First-principles data

tialite (Al₂TiO₅) by a learned potential, harmonic, on a structure that the potential relaxed and DFT didn't → upper-to-lower edge frequency ratio of the lowest phonon band gap (machine-learning potential, 1 if no gap) 1.01, vibrational zero-point energy calculated with a machine learning force field 86.6 meV/atom, vibrational contribution to the entropy at T = 298 K (ML potential) 101.6 J/(mol K); vs lab value: standard entropy = 109.6 J/(mol K) (rhomb, 298 K)
wurtzite ZnTe [P6₃mc, #186] by r²SCAN+rVV10 → Cv (T = 50 K) 20.6 J/(mol K), Cv (T = 100 K) 37.0 J/(mol K), Cv (T = 200 K) 46.0 J/(mol K), Cv (T = 298 K) 48.0 J/(mol K), Cv (T = 600 K) 49.4 J/(mol K), Cv (T = 1000 K) 49.8 J/(mol K); vs lab value: ZnTe (F-43m): heat capacity = 49.52 J/(mol K) (298.15 K, adiabatic calorimetry)
Ba2 N1 O3 Os1 [Cmcm, #63] by r²SCAN, quasi-harmonic to first order, at constant pressure, with the electrons' part, if any → Cp(300 K) from r2SCAN 146.3 J/(mol K)
Al1 Br6 Ir1 [C2, #5] by r²SCAN+rVV10 → Cv (T = 50 K) 68.0 J/(mol K), Cv (T = 100 K) 132.0 J/(mol K), Cv (T = 200 K) 176.0 J/(mol K), Cv (T = 298 K) 188.0 J/(mol K), Cv (T = 600 K) 196.8 J/(mol K), Cv (T = 1000 K) 198.4 J/(mol K)
NiAs-type PdTe by PBEsol+DMFT → γel 2.526 mJ/(mol K²); vs lab value: Sommerfeld coefficient = 6.3 mJ/(mol K²) (below 10 K, from the heat capacity, on a polycrystal)
Sc2ZrRh5Si2 [P4/mbm] by r²SCAN → distance to the convex hull 16 meV/atom, atomization energy per atom 6.08 eV atom⁻¹, electronic DOS g(EF) 0.33 per eV per atom, unrenormalized Sommerfeld coefficient γ0 7.8 mJ/(mol K²), density ρ 7.94 g/cm³
NaMgBO3 [C2/c] by r²SCAN → 50 K vibrational entropy 3.6 J/(mol K), 100 K vibrational entropy 21.0 J/(mol K), 200 K vibrational entropy 63.6 J/(mol K), 298 K vibrational entropy 99.6 J/(mol K), 600 K vibrational entropy 181.8 J/(mol K), 1000 K vibrational entropy 251.4 J/(mol K)
Au1 Mg2 Rh1 [Fm3̄m, #225], (110)-oriented surface, 4.5 Å thick film by PBEsol+DMFT → γel 3.484 mJ/(mol K²)
RuO2F [Pnna] by r²SCAN → 50 K vibrational entropy 6.4 J/(mol K), 100 K vibrational entropy 20.0 J/(mol K), 200 K vibrational entropy 50.4 J/(mol K), 298 K vibrational entropy 77.2 J/(mol K), 600 K vibrational entropy 136.8 J/(mol K), 1000 K vibrational entropy 185.2 J/(mol K)
Pd3VTe4 [P-43m] by r²SCAN+rVV10 → distance to the convex hull 137 meV/atom, atomization energy per atom 3.85 eV atom⁻¹, electronic DOS g(EF) 0.69 per eV per atom, unrenormalized Sommerfeld coefficient γ0 13.12 mJ/(mol K²), density ρ 6.91 g/cm³, formation enthalpy with spin-orbit coupling -0.301 eV atom⁻¹
Tm3Cu4Sn4 [Immm] by r²SCAN (remark: 4f levels left out) → distance to the convex hull 27 meV/atom, electronic DOS g(EF) 0.19 per eV per atom, unrenormalized Sommerfeld coefficient γ0 5.1 mJ/(mol K²), density ρ 9.35 g/cm³, formation enthalpy with spin-orbit coupling -0.527 eV atom⁻¹
Br4 S9 V4 [P4/nmm, #129] by r²SCAN+rVV10 → 50 K vibrational entropy 56 J/(mol K), 100 K vibrational entropy 160 J/(mol K), 200 K vibrational entropy 350 J/(mol K), 298 K vibrational entropy 490 J/(mol K), 600 K vibrational entropy 765 J/(mol K), 1000 K vibrational entropy 978 J/(mol K)
Cu1 In3 La3 Pd2 [P6̄2m, #189] by r²SCAN → distance to the convex hull 0.0 meV/atom, atomization energy per atom 4.22 eV atom⁻¹, electronic DOS g(EF) 0.62 per eV per atom, unrenormalized Sommerfeld coefficient γ0 13.23 mJ/(mol K²), density ρ 8.02 g/cm³
silicon-nitrogen glass (67 at.% Si and 33 at.% N, density 2.327 g/cm³) by r²SCAN+rVV10 (remark: a learned potential made the glass) → S_vib(300 K) 1.82 k_B per atom, zero-point energy per atom 83.0 meV/atom
Ag1 Ga1 Y2 [Fm3̄m, #225] by GGA-PBEsol → wavenumber of the lowest-lying optical phonon at the Brillouin zone centre (negative if imaginary) 77.18 cm^-1, direction-averaged CLTE at 300 K 11.45 ppm/°C, Grüneisen γ(300 K) 1.405, molar heat capacity at constant pressure and 300 K 100.76 J/(mol K), absolute entropy at 298.15 K 178.80 J/(mol K)
Bi1 In3 Ni2 [Fmm2, #42], using the Ag₂In₃Bi cell parameters by PBEsol+DMFT → γel 15.084 mJ/(mol K²)
Y3PdIn5 [P-62m] by PBEsol+DMFT → γel 7.227 mJ/(mol K²)
Ir2 Si4 Y3 [C2/m, #12] by r²SCAN → distance to the convex hull 46 meV/atom, atomization energy per atom 6.04 eV atom⁻¹, electronic DOS g(EF) 0.55 per eV per atom, unrenormalized Sommerfeld coefficient γ0 11.70 mJ/(mol K²), density ρ 7.17 g/cm³, formation enthalpy with spin-orbit coupling -1.003 eV atom⁻¹
Cr1 Mo2 N1 Pt1 [P4/mmm, #123] by r²SCAN → distance to the convex hull 168 meV/atom, atomization energy per atom 5.36 eV atom⁻¹, electronic DOS g(EF) 0.73 per eV per atom, unrenormalized Sommerfeld coefficient γ0 8.60 mJ/(mol K²), density ρ 11.43 g/cm³, formation enthalpy with spin-orbit coupling -0.313 eV atom⁻¹
ordered W₀.₆₂₅Mo₀.₃₇₅ [Pm, #6] by PBEsol+DMFT → γel 0.899 mJ/(mol K²)
Au1 Mo1 [Pmmn, #59] by PBEsol+DMFT → γel 3.496 mJ/(mol K²)
Ge1 O3 Sn1 [R3̄, #148] by r²SCAN+rVV10 → 50 K vibrational entropy 7.5 J/(mol K), 100 K vibrational entropy 25.5 J/(mol K), 200 K vibrational entropy 62.5 J/(mol K), 298 K vibrational entropy 95.5 J/(mol K), 600 K vibrational entropy 169.5 J/(mol K), 1000 K vibrational entropy 230.0 J/(mol K)
Ge1 S2 [Ibam, #72] by r²SCAN+rVV10 → Cv (T = 50 K) 20.7 J/(mol K), Cv (T = 100 K) 37.2 J/(mol K), Cv (T = 200 K) 57.0 J/(mol K), Cv (T = 298 K) 65.4 J/(mol K), Cv (T = 600 K) 72.3 J/(mol K), Cv (T = 1000 K) 73.8 J/(mol K); vs lab value: Ge1 S2 (phase not stated): heat capacity = 15.702 cal/(mol K) (298 K)
L21 YPd₂Sn by r²SCAN → Cv (T = 50 K) 54.0 J/(mol K), Cv (T = 100 K) 82.0 J/(mol K), Cv (T = 200 K) 94.8 J/(mol K), Cv (T = 298 K) 97.6 J/(mol K), Cv (T = 600 K) 99.2 J/(mol K), Cv (T = 1000 K) 99.6 J/(mol K)
Ni2 P1 Pd1 [Cmcm, #63] by PBEsol+DMFT → γel 5.128 mJ/(mol K²)
Ga3 N5 Sr3 [P1̄, #2] by r²SCAN → 50 K vibrational entropy 21 J/(mol K), 100 K vibrational entropy 74 J/(mol K), 200 K vibrational entropy 177 J/(mol K), 298 K vibrational entropy 258 J/(mol K), 600 K vibrational entropy 429 J/(mol K), 1000 K vibrational entropy 564 J/(mol K)
amorphous Sn29In28Ga26Si17 oxide by r²SCAN+rVV10 (remark: a learned potential made the glass) → S_vib(300 K) 2.33 k_B per atom, zero-point energy per atom 73.7 meV/atom
N12 Rb7 Se1 [R3̄, #148] by r²SCAN → distance to the convex hull 37 meV/atom, atomization energy per atom 3.57 eV atom⁻¹, electronic DOS g(EF) 0.38 per eV per atom, unrenormalized Sommerfeld coefficient γ0 18.0 mJ/(mol K²), density ρ 3.22 g/cm³
Ba1 O9 Ti4 [Pmmn, #59] by r²SCAN → V(300 K) 12.60 Å³ per atom, density ρ at T = 300 K 4.45 g/cm³, B_static 152 GPa, incompressibility at 0 K 149 GPa, incompressibility at 300 K 146 GPa, Cp(300 K) 269 J/(mol K); vs lab value: density = 4.6 g/cm³ (pycnometric)
indium tin zinc oxide glass (Sn/(In+Sn+Zn) = 0.36, Zn/(In+Sn+Zn) = 0.26) by r²SCAN+rVV10 (remark: a learned potential made the glass) → S_vib(300 K) 2.61 k_B per atom, zero-point energy per atom 62.9 meV/atom
La1 Ru1 Si3 [I4mm, #107] by r²SCAN with the coupling to phonons → electronic heat capacity coefficient calculated with r2SCAN, after any correction for spin-orbit interaction 6.75 mJ/(mol K²); vs lab value: Sommerfeld coefficient = 6.5 mJ/(mol K²) (at a low temperature, by relaxation calorimetry, on a polycrystal)
glassy Ni₀.₅₄Pt₀.₂₈Al₀.₁₈ by r²SCAN (remark: a learned potential made the glass; some cells are partly ordered) → S_vib(300 K) 3.96 k_B per atom, zero-point energy per atom 34.2 meV/atom